PBEsol+DMFT predicts that Co2Sn3Pb (Fmm2) has an electronic specific heat coefficient of 11.100 mJ/(mol K²). Experiment gives ZrV2 (Laves phase, Fd-3m) a Sommerfeld coefficient of 49.5 mJ/(mol K²). PBEsol+DMFT predicts that intermetallic ZrV₂ (I4/mmm) has an electronic specific heat coefficient of 13.131 mJ/(mol K²). PBEsol+DMFT predicts that Sc2Ni3Ge2 (Cm) has an electronic specific heat coefficient of 16.996 mJ/(mol K²). PBEsol+DMFT gives intermetallic Mn₃Mo (Immm) (-1.6% (001) biaxial strain) an electronic specific heat coefficient of 55.64 mJ/(mol K²). Experiment gives YCo2 (Fd-3m) a Sommerfeld coefficient of 36.3 mJ/(mol K²). PBEsol+DMFT gives cubic Laves phase YCo₂ (Fd-3m) an electronic specific heat coefficient of 11.787 mJ/(mol K²). PBEsol+DMFT gives CoCu (R-3m) an electronic specific heat coefficient of 18.070 mJ/(mol K²). PBEsol+DMFT predicts that intermetallic NbRuCo₄ (F-43m) (+0.75% (111) biaxial strain) has an electronic specific heat coefficient of 75.72 mJ/(mol K²). PBEsol+DMFT gives L12 Ni₃Co (+1.6% (001) biaxial strain) an electronic specific heat coefficient of 110.80 mJ/(mol K²). PBEsol+DMFT gives intermetallic Ru₃Cu₄Co (Amm2) (lattice parameters set to Ru₃Rh₄Co values) an electronic specific heat coefficient of 61.000 mJ/(mol K²). PBEsol+DMFT predicts that VFeSb (vanadium iron antimonide) (P6₃/mmc) has an electronic specific heat coefficient of 22.404 mJ/(mol K²). PBEsol+DMFT gives intermetallic PtNi₂Al (I-4m2) an electronic specific heat coefficient of 15.640 mJ/(mol K²). PBEsol+DMFT predicts that intermetallic MgTa₃Fe₈ (R3m) has an electronic specific heat coefficient of 118.44 mJ/(mol K²). PBEsol+DMFT gives intermetallic PtPdNi₂ (R-3m) an electronic specific heat coefficient of 47.52 mJ/(mol K²). PBEsol+DMFT gives intermetallic Nb₂CrFe₃ (P6₃/mmc) (+2.4% [0001] uniaxial strain) an electronic specific heat coefficient of 39.198 mJ/(mol K²). PBEsol+DMFT gives intermetallic VRuAgZn (F-43m) an electronic specific heat coefficient of 22.908 mJ/(mol K²). PBEsol+DMFT gives intermetallic MoPtAl₂ (P4/mmm) an electronic specific heat coefficient of 8.844 mJ/(mol K²).